First-principles data

At the DFT-r2SCAN level, pseudowollastonite-type strontium metasilicate shows an electronic permittivity of 2.63, an ionic permittivity of 4.55, a refractive index of 1.62, a birefringence of 0.036, a reflectance below the gap of 0.056 and an electronic polarisability of 6.27 Å³ per formula unit. In the lab, it shows a refractive index of 1.637 (at 589 nm, greatest principal value, immersion method).

According to r2SCAN and r2SCAN+rVV10, Rb3PS4 (rubidium tetrathiophosphate) (Pnma) has an electronic permittivity of 3.38, an ionic permittivity of 3.63, a refractive index of 1.84, a birefringence of 0.011, a reflectance below the gap of 0.087 and an electronic polarisability of 24.5 Å³ per formula unit.

According to DFT-r2SCAN, Mg4GeSi (P4/mmm) has an electronic permittivity of 12.9, an ionic permittivity of 6.75, a refractive index of 3.59, a birefringence of 0.000, a reflectance below the gap of 0.319 and an electronic polarisability of 24.4 Å³ per formula unit.

At the r2SCAN and r2SCAN+rVV10 level, V2O5 (vanadia) (Cmcm) shows an electronic permittivity of 4.33, an ionic permittivity of 8.07, a refractive index of 2.08, a birefringence of 0.561, a reflectance below the gap of 0.123 and an electronic polarisability of 12.3 Å³ per formula unit. When V2O5 (Pmmn) is measured, the electronic permittivity is 4 and the refractive index is 2.42.

According to DFT-HSE06, TiSi2O6 (C2/c) has an electronic permittivity of 3.20, a refractive index of 1.79, a birefringence of 0.070, a reflectance below the gap of 0.080 and an electronic polarisability of 10.6 Å³ per formula unit.

At the r2SCAN+U and HSE06 level, spinel ZnFeCrO4 (Imma) shows an electronic permittivity of 4.58, an ionic permittivity of 7.55, a refractive index of 2.14, a birefringence of 0.007, a reflectance below the gap of 0.132 and an electronic polarisability of 9.58 Å³ per formula unit.

At the DFT-HSE06 level, the strontium manganese titanium oxide Sr3Mn2TiO9 (P-3m1) shows an electronic permittivity of 6.13, a refractive index of 2.48, a birefringence of 0.001, a reflectance below the gap of 0.180 and an electronic polarisability of 25.5 Å³ per formula unit.